Calculated properties

[DFT-r2SCAN] orthorhombic CaPd2Al10 (Cmcm): Pd quadrupolar coupling magnitude = 22.6 MHz, max. NQR freq. (Pd) = 6.09 MHz
[r²SCAN+rVV10] orthorhombic NaGaBr4 (Pnma): ω_max = 304 1/cm, highest longitudinal-optic mode frequency at the Brillouin zone centre = 304 1/cm, ⟨ωph⟩ = 120 1/cm, Debye temperature θD from the average phonon frequency = 229 K, maximum phonon gap width Δω_max = 47 1/cm, E_ZPE = 22.2 meV/atom
[DFT-PBEsol] monoclinic Ba3Zn2Sn2 (C2/m), Hg_Zn, 1/8 substitution: D(E) averaged from about 0.4 eV below to about 0.4 eV above EF = 0.661 states/eV per atom
[DFT-r2SCAN] SrAgTeF (P4/nmm), neutral Te vacancy, Te-rich: defect formation enthalpy ΔHf = 2.26 eV
[DFT-r2SCAN] orthorhombic DyZn2 (Imma): Δa/a0 in percent at a ΔV/V0 of 1% = 0.27, per cent change in b-axis length for a unit-cell volume change of 1 per cent = 0.36, Δc/c (%) per 1% ΔV/V = 0.37
[DFT-r2SCAN] B2 NiAl (Pm-3m): superconducting Tc (mu* = 0.10) = 0.00 K, superconducting Tc (mu* = 0.16) = 0.00 K
[r²SCAN+rVV10 with HSE06 band edges] Fm-3m K2PdCl6(111) on P42/mnm MgF2(110): VBO (film − the substrate) = 3.14 eV, CBO (film − the substrate) = -4.35 eV
[r²SCAN with HSE06 band edges] post-aragonite BaCO3, N_O, at (0.25, 0.55, 0.63) on a 4e lattice site: zero-phonon line (ZPL) for electron capture at q = 0 = 3.65 eV, relaxation energy E_rel (electron capture, initial charge 0) = 1.28 eV, average phonon energy for electron capture in charge state 0 = 85 meV, classical nonradiative multiphonon (NMP) barrier for electron capture in charge state 0 = 1.09 eV, PL peak position for radiative electron capture by the 0 charge state = 2.37 eV, photoluminescence linewidth at 300 K for recombination of a conduction-band electron with the defect in charge state 0 = 0.81 eV
[DFT-r2SCAN] Rb3CaNp2O9 (P-3m1): E_f = -2.74 eV per atom
[DFT-HSE06] monoclinic Cs3K2UO6 (C2/m): largest sphere-integrated O moment magnitude = 0.16 μB
[r²SCAN+U] Mn3Fe2Cr(PO4)6 (P1): Mn 3d orbital occupancy per atom = 4.8, Mn 3d-band center vs. VBM (occupied states) = -4.47 eV, Fe 3d orbital occupancy per atom = 5.9, Fe 3d-band center vs. VBM (occupied states) = -5.27 eV, Cr 3d orbital occupancy per atom = 4.0, Cr 3d-band center vs. VBM (occupied states) = -2.71 eV
[DFT-r2SCAN] orthorhombic BaMg2Zn3 (Cmcm): average partial charge on barium by Bader partitioning = 1.21 e, average partial charge on magnesium by Bader partitioning = 1.39 e, average partial charge on zinc by Bader partitioning = -1.33 e
[DFT-r2SCAN] tetragonal UNi2Ge2 (I4/mmm): density = 10.3 g/cm³
[r²SCAN+rVV10 on a learned potential's paths] monoclinic Rb6Cl5 (C2/m), V_Rb migration, ion charge: 1, path: the easiest: migration barrier Em = 0.55 eV
[DFT-r2SCAN] tetragonal Ag2InSbSe4 (I-4m2): E_f = -0.32 eV per atom
[DFT-r2SCAN] tetragonal ZrPtAg (I4mm): ε″ (interband, 3 eV) = 8.9, ε″ (interband, 5 eV) = 15
[MACE-MPA-0 (machine-learned potential)] hexagonal WN (P63mc) (remark: doubtful): mean atomic volume = 9.9 Å3/atom [experimental value: WN (P-6m2): volume = 10.23 Å³/atom (diffraction)]
[DFT-HSE06] cristobalite-type BPO4 (I-4): E_f = -2.42 eV per atom
[DFT-r2SCAN] monoclinic Tb2OS2 (P21/c): second-order elastic constant C11 = 153 GPa, second-order elastic constant C12 = 71.3 GPa, second-order elastic constant C13 = 56.6 GPa, second-order elastic constant C22 = 163 GPa, second-order elastic constant C23 = 82.2 GPa, second-order elastic constant C33 = 160 GPa
[r²SCAN+rVV10] Sb4As2Se3 (P-3m1): mean atomic volume = 27.0 Å3/atom
[DFT-r2SCAN] rhombohedral RbZnP3O9 (R32): electron effective mass m* = 0.53 m₀
[r²SCAN+rVV10] rhombohedral SiP2Se6 (R3): layer thickness z_max − z_min from atomic coordinates = 3.27 Å, strain ε of the layer when freed from the bulk = 0.2 %, repeat distance per layer in the bulk = 6.59 Å, closest atomic contact between neighboring layers = 3.83 Å
[DFT-r2SCAN] orthorhombic LuZrCdTl5(102) surface (Pmmm): E_vac − EF = 3.97 eV
[r²SCAN with spin–orbit coupling] Cd2SnSiAs4 (I-42m), holes (remark: The undoped crystal's own electrons and holes change the coefficient by 10 μV/K or more up to 10¹⁹ per cm³ at 300 K, up to 10²⁰ at 600 K and up to 10²⁰ at 900 K, and the second set's often at heavier doping and lower temperature too. Those values, of which some even have their sign reversed, hang on the gap, and on giving electrons and holes the same relaxation time. r2SCAN usually makes a gap too narrow): thermopower S with 1e+18 carriers/cm³ at 300 K = -40 uV/K, thermopower S with 1e+19 carriers/cm³ at 300 K = 97 uV/K, thermopower S with 1e+20 carriers/cm³ at 300 K = 136 uV/K, thermopower S with 1e+21 carriers/cm³ at 300 K = 55 uV/K